DFT results

| formula | space group | system | method | remark | calculated band-gap energy [eV] | observed |
|---|---|---|---|---|---|---|
| VBr3 | C2/m | spins ferromagnetic | sX-LDA | - | 2.21 | - |
| double perovskite Cs$_2$NaInCl$_6$ | - | - | HSE06 | - | 4.54 | optical gap 4.9 eV (powder, UV-vis absorption) |
| ordered In$_{0.5}$Ga$_{0.5}$P$_{0.25}$As$_{0.75}$ | P3m1 | - | HSE06 | - | 0.49 | - |
| Ba$_2$CoPdO$_6$ | C2/m | - | HSE06 | - | 0.00 | - |
| InSbS$_2$ | P4/mmm | - | PBEsol | - | 0.00 | - |
| CaPt$_5$ | P6/mmm | - | WC | - | 0.00 | - |
| HgZn3S4 | R3m | - | DD-RSH-CAM | - | 2.29 | - |
| CuCdPdO4 | Imma | - | HSE06 | - | 1.97 | - |
| ZnInAlTe$_4$ | I$\bar{4}$ | - | PBEsol | - | 1.02 | - |
| C$_{15}$H$_{17}$NO$_2$S | P2$_1$ | - | r2SCAN+rVV10 | - | 4.05 | - |
| Hf$_4$CO$_3$ | Pm$\bar{3}$m | - | r²SCAN | - | 0.00 | - |
| Ca3Mn2O7 | I4/mmm | - | r2SCAN+rVV10 | not the ground state; doubtful: the gap is so narrow that the bands may be crossed or inverted | 0.12 | Ca3Mn2O7 (Cmc21): band gap 1.29 eV (polycrystal, 295 K, diffuse reflectance) |
| Ba2MnTe3 | Pnma | - | HSE06 | - | 2.05 | - |
| Cm$_2$WN$_4$ | Fddd | - | r²SCAN | - | 1.27 | - |
| KAuI$_6$ | P$\bar{1}$ | - | HSE06 | - | 1.37 | - |
| In2Ga4AsN3Sb2 | P1 | - | HSE12 | - | 0.00 | - |
| TlAuZrSe$_3$ | P2$_1$/m | - | r2SCAN+rVV10 | - | 0.75 | - |
| HfSi$_2$C$_3$ | P3m1 | - | PBEsol | - | 0.89 | - |
| Na2Ce2USe6 | C2/m | - | r2SCAN+rVV10 | - | 0.25 | - |
| ordered K$_{0.75}$Li$_{0.25}$Ge | Pnma | - | HSE06 | - | 1.69 | - |
| AuC$_2$N$_3$ | Cmcm | - | GAM | - | 2.58 | - |
| K$_2$LiGdCl$_6$ | Fm$\bar{3}$m | - | HSE06 | - | 6.16 | - |
| Mg$_7$Ni$_2$Cu$_2$ | C2/m | - | r²SCAN | - | 0.00 | - |
| Ni$_3$Si | Pmmn | - | r²SCAN | - | 0.00 | Ni3Si (Pm-3m): band gap 0 eV (metallic, no gap) |